| Compound | Symmetry | Method | Result | observed |
|---|---|---|---|---|
| Cs2NiAlO4 | I-4 | r2SCAN+U | net spin moment 0.00 μB/atom | - |
| Ta2CS2 | R3m | r2SCAN+rVV10 | volume per atom 16.5 Å³/atom | - |
| PdK₂C₂ | Fddd, orthorhombic | r2SCAN+rVV10 | enthalpy of formation 0.01 eV per atom | - |
| In₇Nb₂C | R3̄m, rhombohedral | r2SCAN meta-GGA | volume per atom 22.0 Å³/atom | - |
| TiMgSrO₄ | Pnma, orthorhombic | r2SCAN meta-GGA | crystal density 4.52 g/cc; E_coh 5.95 eV per atom | - |
| zinc-blende AgF | - | r2SCAN meta-GGA | calculated bandgap 0.41 eV | AgF (Fm-3m): band gap 2.8 eV (4.8 K) |
| NbTa | Pm-3m | PET-OMat-S (machine-learned potential) | shear modulus (VRH average) 18.18 GPa; E_VRH 52.74 GPa; c11 225.3 GPa; c12 152.9 GPa; c44 11.02 GPa; Poisson's ratio (Voigt–Reuss–Hill average) 0.450 | - |
| Ga₂Ni₄Sr₆O₁₇ | P1̄, triclinic | r2SCAN+U | calculated minimum direct energy gap 1.37 eV | - |